r2SCAN meta-GGA gives Sr3CrOsO7 (I4mm) a calculated density of 6.63 g/cm^3, a ΔE vs. competing phases of 26 meV/atom, an E_coh per atom of 5.57 eV per atom and a total DOS at the Fermi energy of 0.18 per eV per atom. PET-OMAD-S (machine-learned potential) predicts that ordered Hf₀.₅Ti₀.₅N (P4/mmm, no. 123) has a volume of 10.4 Å^3/atom. GLLB-SC predicts that ordered Sc₀.₅Al₀.₅N (P3m1, no. 156) has a conduction-band effective mass of 0.33 mₑ. r2SCAN meta-GGA gives RhIrAgCu (P3m1, no. 156) a Debye temperature (elastic) of 323.4 K. r2SCAN meta-GGA predicts that Sr₄Au₇Sn₉ (P-4m2, no. 115) has a volume of 25.8 Å^3/atom. r2SCAN, averaged at 300 K gives SiI (P63/mmc) an average effective mass of holes of 0.93 mₑ. GGA-PBE predicts that Cu3Au-type Pd₃Sn has a magnetic moment of 0.00 Bohr magnetons per atom. HSE06 hybrid DFT predicts that RaZrS3 (Pm-3m) has a computed band gap Eg of 1.28 eV. WC predicts that beta-lanthanum has an electronic DOS in a window of about ±0.2 eV centered on the Fermi energy of 1.774 states/eV per atom and a mean Fermi velocity ⟨vF⟩ of 4.680 10⁵ m/s. r2SCAN+U+rVV10 predicts that Cs₂MnVI₆ (Fm-3m, no. 225) has a ΔEf of -1.17 eV per atom. phonons alone in r2SCAN, at 300 K gives PbThTe (I4/mmm, no. 139) an electronic mean free path ℓ at T = 300 K calculated with r²SCAN of 20.1 nm. GGA-PBEsol predicts that cesium hexafluorozirconate (P-3m1, no. 164) has a calculated density of 4.48 g/cm^3. r2SCAN meta-GGA gives LiZnIn (Pnma) a width of the spectral range with hyperbolic behavior of 0.00 eV, a C* (CIE L*C*h) of 6, a L* of 85, a CIELAB red–green component of 0.00, a b* (yellowness/blueness) of -6 and a lowest plasma energy Ep over electric-field directions of 4.58 eV. r2SCAN meta-GGA predicts that Ca₃Pd₁₃Sb₂ (Cmmm, no. 65) has a calculated density of 8.66 g/cm^3, a ΔE vs. competing phases of -2 meV/atom and a total DOS at the Fermi energy of 0.47 per eV per atom. a calculation of effective masses (r2SCAN on HSE06+D3's structure, without spin-orbit coupling) gives CaMn2P2 (P-3m1) an average effective mass of holes of 0.48 mₑ, a hole effective mass in the lightest direction of 0.36 mₑ, a mh* along the heaviest direction of 1.29 mₑ, a density of states effective mass of holes mdh of 0.88 mₑ, an energy separation to the next band at the valence band maximum of 0.00 eV and a minimum VB1–VB2 splitting over states near the VBM of 0.00 eV. r2SCAN meta-GGA gives Y₃MgH₄ (P-43m, no. 215) a magnetic moment of 0.00 Bohr magnetons per atom. GGA-PBEsol gives perovskite potassium tantalate (+3% uniaxial strain along [110], other dimensions held) (remark: without LO-TO splitting) a highest Γ-point phonon frequency of 518 cm-1. Measurements on unstrained KTaO3 (Pm-3m) find a highest zone-centre phonon of 546 cm⁻¹ (single crystal, 300 K, hyper-Raman scattering). r2SCAN+U gives manganese sulfate (Pmn2₁, no. 31) a highest magnetic moment on any atom of 4.27 μ_B, a magnetic polarization J of 0.00 T and a magnetic energy difference ΔE = E_other − EFM (lowest-energy other order) of -9 meV per magnetic atom. Experiment gives MnSO4 (Cmcm) an ordered moment of 4.8 μB (for Mn, 4.2 K, neutron powder diffraction). GGA-PBE gives KLaSn₂O₆ (Amm2, no. 38) (-2% biaxial strain in the (010) plane) (remark: doubtful) an elastic strain energy of 10.70 meV/atom. r2SCAN+rVV10 predicts that BiSbCl₄ (P1, no. 1) has a magnetic moment of 0.00 Bohr magnetons per atom. r2SCAN+U, at 300 K with vibrations gives elpasolite-type K₂LiFeF₆ (Fm-3m, no. 225) an atomic volume at 300 K with phonon contributions (r2SCAN+U) of 13.19 Å^3/atom. r2SCANh predicts that strontium gallium tantalate (I4/m, no. 87) has a magnetic moment of 0.00 Bohr magnetons per atom. r2SCAN+rVV10 predicts that CsTlPbO₄ (P2/m, no. 10) has a magnetic moment of 0.00 Bohr magnetons per atom. LAK predicts that TiSiS₄ (Cmmm, no. 65) (remark: doubtful: it includes the strain energy of another functional's geometry) has a ΔEf of -0.85 eV per atom.